Calculated properties

| Formula | Space group | System | Functional | Remark | Result | observed |
|---|---|---|---|---|---|---|
| CaAu2In | Fm-3m | - | DFT (PBEsol) | without LO-TO splitting | highest Γ-point phonon frequency 203 cm^-1 | - |
| Sc2ZrTiN4 | P2/m | - | DFT (r2SCAN) | - | N_3d(E_F) of Sc in states/(eV·Sc atom) 0.25; N_4d(E_F) of Zr in states/(eV·Zr atom) 0.39; N_3d(E_F) of Ti in states/(eV·Ti atom) 0.98; N_2p(E_F) of N in states/(eV·N atom) 0.089 | - |
| Zr4Mn | I4/m | - | DFT (r2SCAN) | - | distance between the nearest zirconium and manganese atoms 2.87 angstrom | - |
| interface between Gd and AlGaN2(0001) | - | - | r2SCAN with HSE06 band edges | this method failed its lab check; 4f levels left out | n-type Schottky barrier height 0.64 eV; p-type Schottky barrier height 3.55 eV | - |
| Mo2NiIr | Pmm2 | - | DFT (r2SCAN) | - | hydrostatic bulk modulus 291 GPa | - |
| C16H22N2O20P4Zn3 | P-1 | - | r2SCAN with spin–orbit coupling | - | spin-splitting energy ΔE (VB) 0.00 meV; valence-band spin-splitting coefficient α 0.00 eV Å; conduction-band spin splitting 0.00 meV; conduction-band spin-splitting coefficient α 0.00 eV Å | - |
| LaMg2Zn2Ga2 | R-3m | - | DFT (r2SCAN) | - | bulk modulus B 62 GPa | - |
| thortveitite-type scandium pyrogermanate | C2/m | Sc 2p3/2 core level | hybrid DFT (HSE06) | - | E_B referred to the valence-band maximum (VBM) 398.14 eV | - |
| Al7P4Sb3 | R3m | - | DFT (PBEsol) | - | softest optical mode frequency at q = 0 (negative if unstable) 33.93 cm^-1 | - |
| CaPdPt3B | P6/mmm | - | DFT (r2SCAN) | - | density of states at the Fermi level 0.40 per eV per atom | - |
| Ca2Sb2S5 | P21/c | S_i center, growth conditions giving the lowest defect formation energy | r2SCAN+rVV10 with HSE06 band edges | further charges may be stable | energy of formation for net charge +2 with the electron chemical potential at the VBM 0.12 eV; energy of formation for net charge +1 with the electron chemical potential at the VBM 0.68 eV; energy of formation for net charge -2 with the electron chemical potential at the VBM 3.18 eV | - |
| α-bismuth niobate | - | (121)-oriented surface, O termination above O and 2 O | DFT (r2SCAN) | - | γ_surf 0.8 J/m² | - |
| U2I6Br | P1 | - | r2SCAN+U | - | mean atomic volume 53 Å3/atom | - |
| La5Au4Zn | P4/mmm | - | DFT (r2SCAN) | - | ΔH_f -0.7 eV atom⁻¹ | - |
| Mg2TiS4 | Cmmm | - | derived from the RPA on formation and cohesion (on r2SCAN's orbitals) | - | mass-specific heat of formation −ΔH_f/m from the RPA 4.743 kJ/g | - |
| InSn2Bi | I-42d | - | r2SCAN+rVV10 | - | average QTAIM charge of In 0.16 e; average QTAIM charge of Sn 0.03 e; average QTAIM charge of Bi -0.22 e | - |
| Ba2SiTeSe3 | P21/m | - | hybrid DFT (HSE06) | - | mean atomic volume 32 Å3/atom | - |
| Pt2RhS4 | Imma | - | DFT (r2SCAN) | - | imaginary part of the dielectric constant due to interband transitions at 3 eV 10; imaginary part of the dielectric constant due to interband transitions at 5 eV 5.9 | - |
| AgBr3 | R-3m | - | rSCAN | - | ΔH_f -0.4 eV atom⁻¹ | - |
| wurtzite aluminum nitride | - | Li_Al–B_Al center | PBE0 | the host may rearrange around B_Al–Li_Al(+1) | E_bind (positive means attraction) for (B_Al–Li_Al) (q = +1) formed from B_Al (q = +1) + Li_Al (q = 0) 0.64 eV | - |
| scheelite-type potassium perrhenate | - | - | DFT (r2SCAN) | - | effective mass of conduction electrons within the a–b plane 2.9 m_0; effective electron mass in the c direction 6.0 m_0 | - |
| cadmium metasilicate | C2/c | - | hybrid DFT (HSE06) | - | calculated smallest valence-to-conduction band separation at the same k-point 4.64 eV | CdSiO3 (P21/c): band gap 5.1 eV (powder, 10 K, synchrotron UV-VUV luminescence excitation edge) |
| Mn2VO9 | P21 | - | r2SCAN+U+rVV10 and HSE06 | - | elastic constant C46 -3.1 GPa | - |
| Ca2BiF | P4/nmm | - | r2SCAN shifted to the HSE06 gap with spin–orbit coupling | - | n(E ⊥ c) at 589 nm 3.18; n (E ∥ c, λ = 589 nm) 3.01 | - |
| WTe3O12 | P-1 | (110)-oriented surface | the study of adsorption in HSE06+D4 (starting from r2SCAN's structures) | - | HSE06+D4 adsorption energy of hydrogen -2.42 eV | - |
| CaIn3 | I4/mmm | - | DFT (r2SCAN) | - | reflectivity (450 nm) 73 %; reflectivity (550 nm) 77 %; reflectivity (633 nm) 79 %; reflectivity (650 nm) 80 % | - |
| Tb3Tl5 | Cmcm | (110)-oriented surface, half a layer of Tl termination above Tl | DFT (r2SCAN) | - | γ_surf 0.8 J/m² | - |
| Bi-2201 (Sr2Bi2CuO6) | Cccm | - | r2SCAN+rVV10 | - | distance between the nearest copper and oxygen atoms 1.86 angstrom; distance between the nearest bismuth and oxygen atoms 2.03 angstrom; distance between the nearest strontium and oxygen atoms 2.55 angstrom | - |
| BaMgS2 | - | thin (001)-oriented layer, thickness t ≈ 9 Å (ordered-cell indices), Pb substitution at the outermost Ba sites | HISS | - | ionization potential (IP) 6.0 eV | - |
| MoMn2 | P63/mmc | - | DFT (r2SCAN) | - | mean atomic volume 14 Å3/atom | - |
| PbMn2F6 | P-31m | - | DFT (r2SCAN) | - | magnetization M 1.1 μB per atom | - |
| Rb2Ag2ThSe4 | C2/m | - | r2SCAN+rVV10 | - | mean atomic volume 29 Å3/atom | - |